First-principles data

r²SCANh predicts that Ge16InO48Sr15 [Fmm2] has a formation energy of -2.38 eV per atom.
r2SCAN predicts that As4Cu2GeSn [I-4] has an absorption of a small sphere in water (400 to 700 nm) of 15 μm²/μm³ and an absorption of a small sphere in water (700 to 1350 nm) of 12 μm²/μm³.
r2SCAN predicts that CuIrS2 [P2/m] has an electron mass (at 9° from [10−1]) of 0.28 m_e, an electron mass (along b) of 0.41 m_e and an electron mass (at 10° from [101]) of 0.44 m_e.
r2SCAN gives P2Pd8Si [C2/m] a field gradient Vzz (Si) of 2.55 ×10²¹ V/m², a field gradient's asymmetry (Si) of 0.15, a field gradient Vzz (P) of 2.23 ×10²¹ V/m² and a field gradient's asymmetry (P) of 0.39.
GFN1-xTB (tight binding) predicts that GeSi3 [I-42d] (remark: without LO-TO splitting) has a highest zone-center phonon of 437 cm⁻¹. When Si0.75Ge0.25 (diamond-type random alloy, Fd-3m) is measured, the highest zone-centre phonon is 502 cm⁻¹ (film, 300 K, Raman scattering).
r2SCAN predicts that N8Zr7 [P-1] has a bulk modulus of 234 GPa.
r²SCAN+rVV10 gives cubic Rb3AuO (100) on top of cubic RbF (100) a work of separation of 0.294 J/m², a shortest distance across of 2.73 Å and an interface dipole of 0.266 eV.
r²SCAN+rVV10 predicts that BaBr8IrLi2 [P2/m] has a magnetic moment of 0.00 μB per atom.
r2SCAN gives NbPdTi2 [Cmmm] a lattice constant a of 4.510 Å, a lattice constant b of 4.511 Å, a lattice constant c of 6.446 Å, a density of 7.472 g/cm³, a mean distance to the nearest neighbour of 2.769 Å and a mean distance from Pd to its 8 nearest neighbours of 2.767 Å.
HSE06 gives a chlorine vacancy in Cl4ErH2Pr [P-6m2] (site 2h at 1/3 2/3 0.37) (remark: further charges may be stable; 4f levels left out) a transition level above valence band (+1/0) of 3.45 eV, a transition level below conduction band (+1/0) of 1.55 eV, a transition level above valence band (0/-1) of 4.78 eV and a transition level below conduction band (0/-1) of 0.21 eV.
MACE-MPA-0 (machine-learned potential) predicts that GeO4Pb [P21/c] has a bulk modulus of 166 GPa.
r²SCAN with HSE06 band edges predicts that ZnTe (001) contacted by Er3Si5 (remark: this method failed a lab check: a barrier's change between two contacts on one III–V crystal; this method failed a lab check: a barrier's change between two nitrides or other such compounds on Si or Ge; 4f levels left out) has an electron barrier of 0.81 eV and a hole barrier of 1.15 eV.